Simulation summary

According to r²SCAN+rVV10 shifted to the HSE06 gap, NaZnScCl6 (P-31c) has an onset of direct absorption at 1 per μm of 5.36 eV, a computed onset above band gap of 0.03 eV, an onset of direct absorption at 10 per μm of 5.45 eV, a direct absorption at 589 nm of 0.00 per μm and an efficiency of an ideal solar cell 0.5 μm thick by direct absorption of 0.0 %.

According to DFT (LDA), Ru at the Fe position in tetragonal Y2NbFeSi2 (#115) (1 in every 4 substituted) has a density of states within about 0.4 eV of the Fermi level of 0.950 states/eV per atom, a spin polarisation near the Fermi level of -5.42 %, a net spin moment of the cell of 4.737 μB and a largest spin moment on one atom of 1.922 μB.

According to DFT-HSE06, the complex formed by Sc at the Si position and a F interstitial in 4H-SiC (#186) has a net spin moment (charge +1) of 1 μB, a net spin moment (charge 0) of 0 μB and a net spin moment (charge -2) of 0 μB.

According to DFT-r2SCAN, orthorhombic YSc5Cu6 (#71) has a bulk modulus of 91 GPa.

At the r²SCAN+rVV10 shifted to the HSE06 gap level, rhombohedral Rb4La3CeS8 (#166) shows an onset of direct absorption at 1 per μm of 5.29 eV, a computed onset above band gap of 2.22 eV, an onset of direct absorption at 10 per μm of 5.37 eV, a direct absorption at 589 nm of 0.00 per μm and an efficiency of an ideal solar cell 0.5 μm thick by direct absorption of 1.2 %.

At the r²SCAN with spin–orbit coupling level, cubic CuV2S4 (#216) shows a spin magnetisation of 0.29 T.

At the DFT-r2SCAN level, CoGa4Al (I4/mcm) shows a permittivity at 633 nm (ε1) of 12 and a permittivity at 633 nm (ε2) of 44.

At the r²SCAN+rVV10 with HSE06 band edges level, I4/mmm WSi2(101)/I4/mmm Ba2ZrO4(001) (remark: this method failed a lab check: a barrier's change between two metals on one substrate) shows an electron barrier of 0.79 eV and a hole barrier of 3.82 eV.

According to DFT-r2SCAN, rhombohedral Au4Zn3 (#148) has a field gradient Vzz (Zn) of -1.31 ×10²¹ V/m², a field gradient's asymmetry (Zn) of 0.43, a quadrupole coupling size (Zn) of 3.85 MHz and a highest NQR line (Zn) of 1.12 MHz.

According to r²SCAN shifted to the HSE06 gap, tetragonal K2TlAlO4 (#82) has an onset of direct absorption at 1 per μm of 3.56 eV, a computed onset above band gap of 0.21 eV, an onset of direct absorption at 10 per μm of 3.99 eV, a direct absorption at 589 nm of 0.00 per μm and an efficiency of an ideal solar cell 0.5 μm thick by direct absorption of 0.9 %.

According to r²SCAN+rVV10 with HSE06 band edges, the I41/amd GdVO4(110)/Fm-3m PbSe(100) heterointerface (remark: 4f levels left out) has a valence offset (film less substrate) of -4.08 eV.

At the DFT-r2SCAN level, orthorhombic La2Cu4Al5 (#69) (remark: metallic, and in good metals electrons carry most of the heat) shows a bulk over shear modulus of 1.97, a longitudinal sound speed of 5.02 km/s, a transverse sound speed of 2.76 km/s, a mean sound speed of 3.08 km/s, a Debye temperature of 346 K and a minimum lattice thermal conductivity of 0.84 W/(m K).

According to DFT-r2SCAN, Zn4Al (I4/m) has a width of hyperbolic range of 0.00 eV and a mean interband ε2 from 800 to 2500 nm of 24.

At the r²SCAN+U+rVV10 level, tetragonal Fr2VBr6 (#139) shows a mean Bader basin volume (Fr) of 39.8 Å³, a mean Bader basin volume (V) of 9.4 Å³ and a mean Bader basin volume (Br) of 36.1 Å³.

At the DFT-HSE06 level, the complex formed by Si at the Ga position and a Zn vacancy in monoclinic InGaZnO4 (#10) (chemically ordered alloy) (remark: the host may rearrange around Si_Ga–v_Zn(+2); a lower state of Si_Ga–v_Zn(+2) may be missing) shows a metastable transition level above valence band (+2/+1) of 0.99 eV and a metastable transition level below conduction band (+2/+1) of 1.99 eV.

At the MACE-MPA-0 (machine-learned potential) level, monoclinic Cu2CdSnS2Se2 (#5) shows a volume of 23.5 Å³/atom.

At the DFT-r2SCAN level, monoclinic Mg2Al (#12) shows an electrons per atom (filled shells, Al 3p) of 2.8 and a band centre from the Fermi level (filled shells, Al 3p) of -3.26 eV.

At the r²SCAN with spin–orbit coupling level, orthorhombic Cr3Rh2Ir3 (#71) shows a magnetic anisotropy constant of 6.68 MJ/m³, a magnetic anisotropy field of 73 T, a magnetic hardness parameter of 12.58, a bound on the energy product of 11 kJ/m³ and a spin magnetisation of 0.23 T.

Experimentally, Na2CoGeO4 (Pc) has a volume of 13.38 Å³/atom (diffraction). According to r²SCAN+U, Na2CoGeO4 (Pc) has a volume of 13.3 Å³/atom.

At the r²SCAN+rVV10 level, monoclinic Tl3Bi2InS6 (#12) shows a field gradient Vzz (Bi) of 3.05 ×10²¹ V/m², a field gradient's asymmetry (Bi) of 0.17, a quadrupole coupling size (Bi) of 31.1 MHz, a highest NQR line (Bi) of 5.18 MHz, a field gradient Vzz (In) of 2.46 ×10²¹ V/m² and a field gradient's asymmetry (In) of 0.47.

According to r²SCAN+rVV10, Fm-3m BaSe(100)/P-4m2 Ga2AsP(100) [zincblende (110)] has a work of separation of 0.406 J/m², a shortest distance across of 2.56 Å and an interface dipole of -1.51 eV.

At the DFT-r2SCAN level, orthorhombic Na4Ag2BiAs (#38) shows an electron density of states mass of 0.47 m_e, an effective density of conduction states at 300 K of 8.2e+18 per cm³, a distance to the next conduction band of 0.04 eV, a hole mass of 0.59 m_e, a hole density of states mass of 0.73 m_e and an effective density of valence states at 300 K of 1.6e+19 per cm³.

At the r²SCAN+U level, cubic Ca3FeAlSi3O12 (#206) shows a field gradient Vzz (Ca) of -3.56 ×10²¹ V/m², a field gradient's asymmetry (Ca) of 0.24, a quadrupole coupling size (Ca) of 3.51 MHz, a highest NQR line (Ca) of 0.748 MHz, a field gradient Vzz (Fe) of 3.59 ×10²¹ V/m² and a field gradient's asymmetry (Fe) of 0.00.

At the DFT-HSE06 level, MgTa2O6 (P42/mnm) shows a lowest optical phonon at the zone centre (negative if imaginary) of 28.54 cm⁻¹.

At the GW (G₀W₀@r²SCAN) level, tetragonal BaSm2PtO5 (#127) (remark: 4f levels left out) shows a computed band gap of 4.16 eV.

According to DFT-PBEsol, orthorhombic YBi3O4Se2 (#38) has a lowest optical phonon at the zone centre (negative if imaginary) of 64.04 cm⁻¹, a mean electronic relative permittivity of 10.55 and a long-wavelength refractive index (mean over directions) of 3.249.

According to r²SCAN+rVV10, Cs5AcO4 (C2/m) has a field gradient Vzz (Ac) of 27.9 ×10²¹ V/m² and a field gradient's asymmetry (Ac) of 0.44.

At the DFT-PBEsol level, rhombohedral Sr4N2HCl (#166) shows a formation energy of -1.11 eV/atom.

According to DFT-r2SCAN, rhombohedral Rb2InGaF6 (#148) has a computed least direct gap of 4.23 eV.

At the DFT-r2SCAN level, Cs2AlTe2I (I-4m2) shows a magnetic moment of 0.00 μB/atom.

According to r²SCAN+U+rVV10, trigonal KVSbI6 (#149) has an electrons per atom (filled shells, K 3p) of 6.0, a band centre from the valence band top (filled shells, K 3p) of -13.61 eV, an electrons per atom (filled shells, V 3d) of 3.7, a band centre from the valence band top (filled shells, V 3d) of -0.88 eV, an electrons per atom (filled shells, Sb 5s) of 2.0 and a band centre from the valence band top (filled shells, Sb 5s) of -8.45 eV.

According to DFT-r2SCAN, Ca2InSbO6 (P21/c) has a formation energy of -2.44 eV/atom.